Computed values

Q: What does r2SCAN give for Mg4ZnSe5 [R3m] (+3% uniaxial strain along [1-100])?
A: The cell volume per atom is 25.8 Å^3/atom.

Q: What does PBEsol give for Li2HgGeS2Se2 [Fmm2] (+1% biaxial strain in the (001) plane)?
A: The CBM effective mass is 0.16 m₀.

Q: What does r2SCAN+rVV10 give for a (10-10) slab of La2PtAs2 [P6_3/mmc] (outermost layer As (out of La2As), subsurface 2 La (out of La2As) and Pt2As2)?
A: The specific surface energy is 1.32 J m-2.

Task: estimate the PBEsol+SOC result for WRuCu2 [I-4m2].
Answer: N(E) within ~0.2 eV of E_F 0.483 states/eV per atom

Q: What does r2SCAN give for RuSeS [P2_13]?
A: The shear modulus G is 115 GPa, the Young's modulus of elasticity is 281 GPa, the Poisson's ratio is 0.22, the crystal density is 7.21 g cm⁻³, the bulk modulus of elasticity is 164 GPa and the universal anisotropy is 0.35.

Task: estimate the r2SCAN with HSE06 band edges result for Sm incorporated on the Tb sublattice in LiTbSe2 [R-3m] (in the growth that favours it most).
Answer: energy of formation for net charge 0 with the electron chemical potential at the VBM 0.04 eV

Task: estimate the HSE03 result for RuAl3 [P6_3/mmc].
Answer: computed energy band gap 0.00 eV

Q: What does mTASK give for Ga4Se3S5 [P1] (+1.2% biaxial strain in the (001) plane)?
A: The computed minimum direct band gap is 2.169 eV.

Q: What does r2SCAN+U give for Cs2KU2Si4O14 [P2/m]?
A: The cell volume per atom is 16.6 Å^3/atom.
As measured, Cs2KU2Si4O14 (Cmmm) has a volume of 16.42 Å³/atom (296 K, diffraction).

Task: estimate the r2SCAN result for La3Rh9P2 [P-3m1].
Answer: La 5d projected DOS at the Fermi level (states/eV per La atom) 0.084, La 4f projected DOS at the Fermi level (states/eV per La atom) 0.014, Rh 4d projected DOS at the Fermi level (states/eV per Rh atom) 0.82 and P 3p projected DOS at the Fermi level (states/eV per P atom) 0.062

Q: What does r2SCAN+U give for MgMnInO4 [P4_122] (at 300 K)?
A: The a-axis phonon thermal conductivity κ_ph is 12 W/(m K), the LTC along the b-axis is 12 W/(m K) and the phonon thermal conductivity parallel to c is 11 W/(m K).

Task: estimate the HSE06 result for the O 1s core level of orthorhombic LaYO3 [Pnma].
Answer: core-level-to-VBM binding energy difference 525.84 eV